First-principles data

## SrHgO2 [R-3m, rhombohedral]
r2SCAN+rVV10 results
energy of formation: -1.88 eV per atom

## Li4TlSbO6 [C2/m, monoclinic]
r2SCAN+rVV10 results
density: 6.21 g/cm³
energy above competing phases: 15 meV/atom
cohesive energy: 4.20 eV/atom

## HfZrV2N4 [P4/mmm, tetragonal]
GGA-PBEsol results
lowest optical phonon at the zone centre (negative if imaginary): 97.47 cm⁻¹

## BaNiTeO6 [P312, trigonal]
r2SCAN+rVV10 results
density: 5.47 g/cm³
energy above competing phases: -40 meV/atom
cohesive energy: 4.66 eV/atom

## FeBr3 (ferric bromide) [R-3, rhombohedral], double counting: following, kelvin: 600
PBEsol+DMFT at 600 K with no U on the anions results
magnetic ions' share of the states at the poorer edge of the gap by DMFT, taken as 0 if there is no gap or a wide band sets it: 17 %

## Lu3SbF12 [R3, rhombohedral]
HSE results
theoretical band gap: 6.72 eV

## wurtzite ZnO [P63mc], +3.6% biaxial strain in the (0001) plane
GGA-PBEsol results
elastic constant C13: 95.39 GPa
elastic constant C33: 145.1 GPa
elastic constant C44: 41.89 GPa
energy relative to the unstrained cell: 17.90 meV/atom
mean in-plane stress, positive in tension: 7.042 GPa
Poisson's ratio (Hill average): 0.352
observed: unstrained ZnO (P63mc): C13 = 105.1 GPa (single crystal, 300 K); unstrained ZnO (wurtzite, P63mc): Poisson's ratio = 0.35 (single crystal, average computed from measured stiffnesses); unstrained ZnO (zincite, P63mc): C33 = 210.9 GPa (single crystal, 298 K), C44 = 44.1 GPa (single crystal, 298 K)

## CsWO2(AsO4) [Fddd, orthorhombic], temperature: 300
Boltzmann equation in r2SCAN results
mean lattice thermal conductivity in r2SCAN at 300 K: 0.87 W/(m K)
lattice thermal conductivity in its worst direction at 300 K by the Boltzmann equation in r2SCAN: 0.67 W/(m K)
ratio of the best direction's lattice thermal conductivity to the worst's at 300 K by the Boltzmann equation in r2SCAN: 1.58
mean width of the phonons, as a share of their frequency, at 300 K by the Boltzmann equation in r2SCAN: 5.1 %
share of the lattice thermal conductivity that is tunnelling between modes at 300 K by the Boltzmann equation in r2SCAN: 42 %

## Li2O2 (lithium peroxide) [P-62m, hexagonal]
r²SCAN results
static permittivity: 8.4

## GaBAs2 [P-4m2, tetragonal], +2% biaxial strain in (001), no Poisson relaxation
PET-MAD-S 1.6 (machine-learned potential) results
energy relative to the unstrained cell: 9.406 meV/atom
mean in-plane stress, positive in tension: 4.009 GPa

## Cd2Zn2S3Se [P3m1, trigonal], +0.5% [0001] uniaxial strain
HSE06@PBE results
theoretical band gap: 2.16 eV

## ZnSe7 [C2]
r2SCAN+rVV10 results
density: 5.01 g/cm³
cohesive energy: 2.71 eV/atom

## RbAgTa2O6 [R3m, rhombohedral]
r²SCAN results
net moment: 0.00 μB per atom

## RuIrAgCu [P3m1]
r²SCAN results
energy of formation: 0.19 eV per atom

## YbClF [P4/nmm, tetragonal]
DD-r2SCANH with spin-orbit coupling results
excess of the least direct gap over the band gap by DD-r2SCANH: 0.00 eV

## ThAu2 [P6/mmm, hexagonal]
r2SCAN+rVV10 results
density: 15.51 g/cm³
cohesive energy: 5.45 eV/atom
states at Fermi level: 0.507 per eV per atom

## TiWRuC [P63mc]
DFT-LDA results
energy of formation: -0.37 eV per atom

## Li2MnS3 [C2/m, monoclinic]
r²SCAN results
density: 2.88 g/cm³
cohesive energy: 3.69 eV/atom

## cubic perovskite potassium manganese trifluoride [Pm-3m, cubic]
HSE results
theoretical band gap: 5.10 eV

## InGaN2 [R3m, rhombohedral]
PET-OMAD-S (machine-learned potential) results
elastic constant C44: 57.32 GPa
Poisson's ratio (Hill average): 0.301
Vickers hardness (empirical estimate): 10.24 GPa
longitudinal speed of sound in a polycrystal: 6.029 km/s
transverse speed of sound in a polycrystal: 3.214 km/s
elastic Debye temperature: 449.7 K

## La2MoO6 [Fm-3m, cubic]
GGA-PBE results
density: 6.54 g/cm³
energy above competing phases: 323 meV/atom
cohesive energy: 6.35 eV/atom

## Zr2SSe3 [C2, monoclinic]
GGA-PBEsol results
mean electron mass: 0.98 electron masses

## half-Heusler hafnium nickel tin
r²SCAN results
theoretical smallest direct gap: 1.375 eV

## Sn2GeSiO8 [Pmmm, orthorhombic], -1% equibiaxial strain in (100)
r²SCAN results
theoretical smallest direct gap: 2.185 eV

## CsTaCl6 (cesium hexachlorotantalate(V)) [R-3, rhombohedral]
rev-vdW-DF2 results
net moment: 0.00 μB per atom

## BeAl2C2 [P-3m1, trigonal]
DFT-LDA results
hole mass (harmonic mean over directions): 0.528 m_e

## Li4O(SO4) [F-43m], element: O
r²SCAN results
mean screening shift of O 1s: 3.21 eV

## KBaFeO3 [Cmce, orthorhombic]
r2SCAN+U results
largest atomic moment: 3.65 μB
magnetisation: 0.00 T
lead of parallel spins over the best other order: -157 meV per magnetic atom

## Ge2SeTe [P2_1/m, monoclinic], 2D form, 2 layers thick
r2SCAN+rVV10 results
cleavage energy: 0.50 J/m²

## VO (vanadium monoxide) [Pmmn, orthorhombic], start: HSE06
G₀W₀@HSE06 results
band gap by G0W0 from HSE06: 3.29 eV
least direct gap within one spin by G0W0 from HSE06: 3.70 eV
splitting of the conduction edge between the spins by G0W0 from HSE06: 0.00 eV
splitting of the valence edge between the spins by G0W0 from HSE06: 0.00 eV

## YZrF7 [P2_1/m, monoclinic]
GGA-PBE results
volume: 16.0 Å³ per atom

## CaLaH4F [R3m, rhombohedral]
r²SCAN results
volume: 12.8 Å³ per atom